Task: estimate the DFT-HSE06 result for C<sub>3</sub>H<sub>10</sub>CdCl<sub>2</sub>O<sub>2</sub>S in Pna2<sub>1</sub>, orthorhombic.
Answer: calculated direct gap E<sub>g</sub>^dir 5.68 eV and calculated band gap including spin-orbit coupling 5.68 eV

Task: estimate the GW (G0W0 from r2SCAN) result for ilmenite nickel(II) titanate.
Answer: calculated direct gap E<sub>g</sub>^dir 3.69 eV, quasiparticle renormalization factor Z at the VBM 0.67 and quasiparticle renormalization factor Z at the CBM 0.69

Q: What does r2SCAN+rVV10 give for Fr1 Ga1 Se2 in C2/c, monoclinic?
A: The calculated direct gap E<sub>g</sub>^dir is 2.91 eV, the calculated band gap including spin-orbit coupling is 2.89 eV and the calculated minimum vertical band gap in the presence of SOC is 2.89 eV.

Q: What does DFT-HSE06 give for Ac2 Cu1 O6 Sn1 in C2/m, monoclinic?
A: The calculated direct gap E<sub>g</sub>^dir is 3.75 eV and the calculated band gap including spin-orbit coupling is 3.59 eV.

Task: estimate the DFT-HSE06 result for Mg1 Na2 Sc2 Te5 in P3m1, trigonal.
Answer: calculated direct gap E<sub>g</sub>^dir 1.88 eV and calculated band gap including spin-orbit coupling 0.84 eV

Q: What does DFT-HSE06 give for F6 Li1 Ni1 Sc1 in P4<sub>2</sub>nm, tetragonal?
A: The calculated direct gap E<sub>g</sub>^dir is 6.44 eV.

Q: What does DFT-HSE06 give for Ag1 Ba1 I3 in C2/m, monoclinic?
A: The calculated direct gap E<sub>g</sub>^dir is 3.79 eV, the calculated band gap including spin-orbit coupling is 3.56 eV and the calculated minimum vertical band gap in the presence of SOC is 3.56 eV.

Task: estimate the DFT-HSE06 result for C<sub>14</sub>H<sub>32</sub>I<sub>4</sub>P<sub>2</sub>Se<sub>2</sub> in P-1, triclinic.
Answer: calculated direct gap E<sub>g</sub>^dir 2.70 eV, calculated band gap including spin-orbit coupling 2.60 eV and calculated minimum vertical band gap in the presence of SOC 2.60 eV

Task: estimate the DFT-HSE06 result for copper metaborate in I-42d, tetragonal.
Answer: calculated direct gap E<sub>g</sub>^dir 3.76 eV
When it is measured, the optical gap is 4.0 eV (roughly, the edge of charge-transfer absorption, at an unstated temperature).

Task: estimate the DFT-HSE06 result for Cd2 Cs3 F9 Hg1 in P-3m1, trigonal.
Answer: calculated direct gap E<sub>g</sub>^dir 4.44 eV, calculated band gap including spin-orbit coupling 4.03 eV and calculated minimum vertical band gap in the presence of SOC 4.36 eV

Task: estimate the DFT-HSE06 result for calcium magnesium oxide in Pnma, orthorhombic.
Answer: calculated direct gap E<sub>g</sub>^dir 4.98 eV and calculated band gap including spin-orbit coupling 4.98 eV

Task: estimate the DFT-HSE06 result for H7 N2 O4 P1 Zn1 in P2<sub>1</sub>/c, monoclinic.
Answer: calculated direct gap E<sub>g</sub>^dir 6.18 eV and calculated band gap including spin-orbit coupling 6.18 eV

Task: estimate the GW (G0W0 from HSE06) result for Bi1 Ga2 P1 in I-42d, tetragonal.
Answer: calculated direct gap E<sub>g</sub>^dir 0.65 eV, quasiparticle renormalization factor Z at the VBM 0.77 and quasiparticle renormalization factor Z at the CBM 0.77

Q: What does DFT-r2SCAN give for Pb2Mg(BO3)2 in C2/m?
A: The calculated direct gap E<sub>g</sub>^dir is 3.49 eV and the calculated band gap including spin-orbit coupling is 2.78 eV.

Q: What does revPBE give for calcium metavanadate in C2/m, monoclinic (remark: it relaxed far from the starting structure)?
A: The calculated direct gap E<sub>g</sub>^dir is 2.82 eV.

Q: What does HSEsol give for Ag2 Cs2 S4 Ti1 in P4<sub>2</sub>/mcm, tetragonal?
A: The calculated direct gap E<sub>g</sub>^dir is 2.90 eV.

Q: What does DFT-HSE06 give for Mg1 O6 Pt3 in Cmmm, orthorhombic?
A: The calculated direct gap E<sub>g</sub>^dir is 1.37 eV and the calculated band gap including spin-orbit coupling is 1.23 eV.

Task: estimate the DFT-HSE06 result for Ho6 O12 Re1 in R-3, rhombohedral (remark: 4f levels left out).
Answer: calculated direct gap E<sub>g</sub>^dir 1.64 eV

Task: estimate the r2SCAN+rVV10 result for C<sub>30</sub>H<sub>24</sub>N<sub>6</sub> in P-1, triclinic.
Answer: calculated direct gap E<sub>g</sub>^dir 2.00 eV

Q: What does DFT-HSE06 give for Nb1 O24 P6 Sb3 in R3, rhombohedral?
A: The calculated direct gap E<sub>g</sub>^dir is 2.68 eV, the calculated band gap including spin-orbit coupling is 2.62 eV and the calculated minimum vertical band gap in the presence of SOC is 2.68 eV.

Q: What does DFT-HSE06 give for C<sub>10</sub>H<sub>17</sub>O<sub>2</sub>PS in C2, monoclinic?
A: The calculated direct gap E<sub>g</sub>^dir is 6.06 eV and the calculated band gap including spin-orbit coupling is 6.04 eV.

Q: What does DFT-r2SCAN give for B1 Li1 S4 Si1 in I-4, tetragonal?
A: The calculated direct gap E<sub>g</sub>^dir is 3.46 eV.

Task: estimate the DFT-HSE06 result for lanthanum dioxycarbonate in Cmcm, orthorhombic.
Answer: calculated direct gap E<sub>g</sub>^dir 5.46 eV and calculated band gap including spin-orbit coupling 5.46 eV

Q: What does GW (G0W0 from r2SCAN) give for As2 Be1 in C2/c, monoclinic?
A: The calculated direct gap E<sub>g</sub>^dir is 1.21 eV, the quasiparticle renormalization factor Z at the VBM is 0.76, the quasiparticle renormalization factor Z at the CBM is 0.77, the calculated band gap including spin-orbit coupling is 1.13 eV and the calculated minimum vertical band gap in the presence of SOC is 1.13 eV.

Task: estimate the DFT-HSE06 result for Br6 Ge1 Tl1 V1 in P312, trigonal.
Answer: calculated direct gap E<sub>g</sub>^dir 1.58 eV and calculated band gap including spin-orbit coupling 1.48 eV

Task: estimate the GW (G0W0 from r2SCAN) result for ordered Mg<sub>0.5</sub>Zn<sub>0.5</sub>Se in I-42d, tetragonal.
Answer: calculated direct gap E<sub>g</sub>^dir 3.67 eV, quasiparticle renormalization factor Z at the VBM 0.79, quasiparticle renormalization factor Z at the CBM 0.82, calculated band gap including spin-orbit coupling 3.55 eV and calculated minimum vertical band gap in the presence of SOC 3.55 eV

Task: estimate the DFT-HSE06 result for AlSi3C3N in P3m1.
Answer: calculated direct gap E<sub>g</sub>^dir 4.89 eV

Q: What does DFT-HSE06 give for Ba3GaS4Br in Pnma?
A: The calculated direct gap E<sub>g</sub>^dir is 4.07 eV and the calculated band gap including spin-orbit coupling is 4.05 eV.

Task: estimate the DFT-HSE06 result for La2 O4 Sr1 in Fd-3m, cubic.
Answer: calculated direct gap E<sub>g</sub>^dir 5.16 eV, calculated band gap including spin-orbit coupling 5.13 eV, density 5.23 g/cm3 and energy relative to competing phases 61 meV per atom

Task: estimate the DFT-HSE06 result for m-lanthanum niobate.
Answer: calculated direct gap E<sub>g</sub>^dir 5.44 eV
In the lab, LaNbO4 (C2/c) shows a band gap of 4.35 eV (monoclinic fergusonite, powder, UV-vis diffuse reflectance).

Q: What does DFT-HSE06 give for Ag1 Ca2 Co1 N2 in Pmmm, orthorhombic?
A: The calculated direct gap E<sub>g</sub>^dir is 1.05 eV.

Q: What does DFT-HSE06 give for Br6 Cs1 In1 U1 in P-31c, trigonal?
A: The calculated direct gap E<sub>g</sub>^dir is 2.57 eV.